| compound | symmetry | system | method | remark | result | observed |
|---|---|---|---|---|---|---|
| LaPS₄ | I4₁/acd, no. 142 | N replacing S, 32g position, fractional coordinates 0.07, 0.0, 0.84, growth environment where the defect forms most readily | r²SCAN+rVV10 with HSE06 band edges | - | formation energy with Fermi level in mid gap 1.52 eV | - |
| KTa₅O₁₃ | Pbcm, no. 57 | - | r²SCAN shifted to the HSE06 gap | - | refractive index at long wavelengths 2.05; electronic permittivity 4.21; refractive index at 589 nm 2.10; birefringence at long wavelengths 0.038; birefringence at 589 nm 0.044; Abbe number 29 | - |
| ordered Zr₀.₇₅Ti₀.₂₅N | R3̄m, no. 166 | (011̄8) facet | PBEsol | - | work function 2.48 eV | - |
| Hf₂Ru₅Ga₂ | Cmcm, no. 63 | - | r2SCAN | the magnetic order is undecided | net moment 0.06 μB/atom | - |
| BaSrZn | F4̄3m, no. 216 | - | PET-MAD-S 1.6 (machine-learned potential) | - | lowest optical phonon at the zone centre (negative if imaginary) 86.60 cm⁻¹ | - |
| Nb₂Ge | I4/mmm, no. 139 | - | r2SCAN | - | width of hyperbolic range 0.00 eV; mean interband ε2 from 800 to 2500 nm 43 | - |
| ZnAlON | Pmc21 | (010) surface, ending in O over Al, from the bulk band edges | HSE06 | - | surface electron affinity 2.89 eV | - |
| gallium arsenide (GaAs) | - | CB electrons | PBEsol on HSE06 bands | - | highest phonon energy 35 meV | - |
| ordered Mg₀.₂₅Cd₀.₂₅Zn₀.₅S | R3m, no. 160 | - | PET-MAD-S 1.6 (machine-learned potential) | - | lowest optical phonon at the zone centre (negative if imaginary) 36.92 cm⁻¹; mean lattice thermal conductivity at 300 K 8.671 W/(m K); lattice thermal conductivity across the c axis at 300 K 10.85 W/(m K); lattice thermal conductivity along the c axis at 300 K 4.312 W/(m K); mean lattice thermal conductivity at 300 K with a single isotope of each element 9.053 W/(m K) | - |
| RbK₂ScCl₆ | R3̄, no. 148 | +1% uniaxial deformation along [112̄0] | MACE-MPA-0 (machine-learned potential) | - | energy relative to the unstrained cell 0.187 meV/atom; uniaxial stress, positive in tension 0.181 GPa | - |
| gallium tantalate (GaTaO₄) | I4₁md, no. 109 | CB electrons | HSE06+SOC | - | Seebeck coefficient at 300 K (doping 1e+18 per cm³) -499 μV/K; Seebeck coefficient at 300 K (doping 1e+19 per cm³) -303 μV/K; Seebeck coefficient at 300 K (doping 1e+20 per cm³) -126 μV/K; Seebeck coefficient at 300 K (doping 1e+21 per cm³) -33 μV/K | - |
| Ca₃GaP₃ | Cmce, no. 64 | - | r²SCAN shifted to the HSE06 gap | - | refractive index at long wavelengths 2.84; electronic permittivity 8.06; refractive index at 589 nm 3.28; birefringence at long wavelengths 0.079; birefringence at 589 nm 0.217; onset of direct absorption at 1 per μm 1.86 eV | - |
| hcp indium | - | - | GW (G0W0 from PBEsol) | - | density of states within about 0.4 eV of the Fermi level 0.463 states/eV per atom | - |
| C₁₇H₁₇NO₂S | P2₁, no. 4 | - | r²SCAN+rVV10 | - | field gradient Vzz (N) -7.43 ×10²¹ V/m²; field gradient's asymmetry (N) 0.32; quadrupole coupling size (N) 3.67 MHz; highest NQR line (N) 3.04 MHz; field gradient Vzz (S) -26.6 ×10²¹ V/m²; field gradient's asymmetry (S) 0.61 | - |
| CaMnPdAs₂ | I4̄m2, no. 119 | - | r2SCAN | - | permittivity at 633 nm (ε1) 1.7; permittivity at 633 nm (ε2) 11 | - |
| C₂₀H₁₄MnS₁₀ | P1̄, no. 2 | - | CAM-B3LYP | - | net moment 0.07 μB/atom | - |
| YNi₆Ge₄ | P6̄m2, no. 187 | - | r2SCAN | - | nearest neighbours (Ni–Ge) 2.33 Å; nearest neighbours (Y–Ge) 2.93 Å | - |
| Cu₆InO₈ | Fm3̄m, no. 225 | - | r2SCAN | - | net moment 0.06 μB/atom | - |
| Y₂Zn₂Te | P6̄m2, no. 187 | - | r2SCAN | - | permittivity at 633 nm (ε1) 0.90; permittivity at 633 nm (ε2) 6.3 | - |
| InAl2N3 | P3m1 | +1.5% biaxial strain in the (10-10) plane | PET-OMat-S (machine-learned potential) | - | energy relative to the unstrained cell 5.542 meV/atom; mean in-plane stress, positive in tension 4.758 GPa | - |
| Nb4Ni2C | Fd-3m | - | r2SCAN | - | highest phonon frequency 658 cm-1; mean phonon frequency 242 cm-1; Debye temperature of the mean phonon frequency 465 K; widest phonon gap 308 cm-1; zero point energy 45.1 meV/atom; isochoric specific heat at 298 K 0.304 J/(g K) | - |
| tin sesquisulfide (Sn₂S₃) | P2₁/m, no. 11 | - | r²SCAN+SOC | The undoped crystal's own electrons and holes change the coefficient by 10 μV/K or more up to 10¹⁸ per cm³ at 600 K and up to 10¹⁹ at 900 K, and the second set's often at heavier doping and lower temperature too. Those values, of which some even have their sign reversed, hang on the gap, and on giving electrons and holes the same relaxation time. r2SCAN usually makes a gap too narrow. HSE06 gives these bands a gap of 0.95 eV | undoped Seebeck coefficient (best conducting, 600 K) 298 μV/K; undoped Seebeck coefficient (best conducting, 900 K) 144 μV/K; undoped Seebeck coefficient (second, 300 K) -244 μV/K; undoped Seebeck coefficient (second, 600 K) -162 μV/K; undoped Seebeck coefficient (second, 900 K) -144 μV/K | - |
| FeCo₄ | I4/m, no. 87 | (100) facet, thickness t = 9.4 Å | r²SCAN+rVV10 | doubtful: it includes the strain energy of another functional's geometry | surface energy 3.13 J/m2 | - |
| Sc3Ag4 | I4/mmm | (110) surface, ending in Sc3Ag4 over Sc3Ag4 | r2SCAN | - | outer atoms move out from slab middle (Ag) -0.05 Å; outer atoms move out from slab middle (Sc) -0.04 Å | - |
| NaLa₂InSe₄ | P2/m, no. 10 | - | r²SCAN+rVV10 | - | hole mass (at 18° from the normal to the ab plane) 0.26 m_e; hole mass (along b) 0.34 m_e; hole mass (at 18° from a) 0.45 m_e | - |
| Ti₃Nb₂Mo₃ | Immm, no. 71 | - | r2SCAN | - | bulk modulus 167 GPa | - |
| SrNiIrO6 | P312 | - | r²SCAN+U | - | hole mass (in the ab plane) 30 m_e; hole mass (along c) 23 m_e | - |
| L10 NiCu | - | - | r2SCAN | - | volume 10.9 Å³/atom | - |
| YPd₂Al | P6₃/mmc, no. 194 | pressure: 6 GPa | r2SCAN | - | lattice constant a 4.290 Å; lattice constant c 8.953 Å; density 7.652 g/cm³; mean distance to the nearest neighbour 2.660 Å; shortest distance from Y to its first shell of neighbours 2.908 Å; longest distance from Y to its first shell of neighbours 2.953 Å | YPd2Al (P63/mmc) at ambient pressure: a = 4.339, c = 9.105 Å (single crystal, single-crystal X-ray diffraction) |
| TiC(100) on top of BaZrN₂(001) | - | - | r²SCAN+rVV10 with HSE06 band edges | this method failed a lab check: a barrier's change between two metals on one substrate | electron barrier 0.10 eV; hole barrier 1.88 eV | - |
| Ca₃Al₄Si₆ | P3̄m1, no. 164 | - | r2SCAN | - | elastic constant (C11) 146 GPa; elastic constant (C12) 49.2 GPa; elastic constant (C13) 28.1 GPa; elastic constant (C33) 99.0 GPa; elastic constant (C44) 41.4 GPa; elastic constant (C14) 11.4 GPa | - |
| SrNiHf₂O₆ | P2₁, no. 4 | - | r²SCAN+U | - | density 8.32 g/cm³; energy above competing phases 145 meV/atom | - |